First-principles data

HSE predicts that triclinic C23H16O (No. 2) has a theoretical band gap of 3.25 eV.

GGA-PBEsol predicts that alpha-cristobalite germanium oxide ((110) plane strained biaxially by +1%) has a lowest optical phonon at the zone centre (negative if imaginary) of 68.03 cm⁻¹, a mean electronic relative permittivity of 2.962 and a long-wavelength refractive index (mean over directions) of 1.721. As measured, unstrained GeO2 (P42/mnm) has an electronic permittivity of 4.4 (along c). As measured, unstrained GeO2 (quartz, P3121) has a refractive index of 1.735.

HSE predicts that rhombohedral BaGa2O7B2 (No. 155) has a theoretical band gap of 5.72 eV.

r²SCAN gives orthorhombic Sr2RbF6 (No. 69) an electrons per atom (filled shells, Rb 4p) of 6.0, a band centre from the Fermi level (filled shells, Rb 4p) of -6.73 eV, an electrons per atom (filled shells, F 2p) of 5.7 and a band centre from the Fermi level (filled shells, F 2p) of -1.21 eV.